formula; space group; functional; result; measured
Os2AlSi; Fm-3m; PBEsol, harmonic; "edge ratio ν_high/ν_low of the lowest-frequency vibrational band gap calculated with PBEsol (1 if no gap opens) 1.45; zero-point vibrational energy calculated with PBEsol 42.6 meV per atom; vibrational entropy at 298 K (PBEsol) 109.2 J/(mol K)"; -
Ge3Si; P-4m2; DFT-PBEsol; entropy at 298.15 K 115.72 J/(mol K); -
rock-salt CaSe; Fm-3m; PET-OMAD-S (machine-learned potential); "average linear CTE at 300 K 15.12 ppm/°C; thermodynamic Grüneisen parameter γ_th at 300 K 1.403; C_p at 300 K 48.56 J/(mol K); entropy at 298.15 K 70.68 J/(mol K)"; heat capacity = 11.5 cal/(mol K) (298.15 K), standard entropy = 67 J/(mol K) (single crystal, 298 K)
6H-SiC; P63mc; DFT-PBEsol; entropy at 298.15 K 17.334 J/(mol K); standard entropy = 16.5 J/(mol K) (6-layer polytype, 298.15 K, evaluated compilation)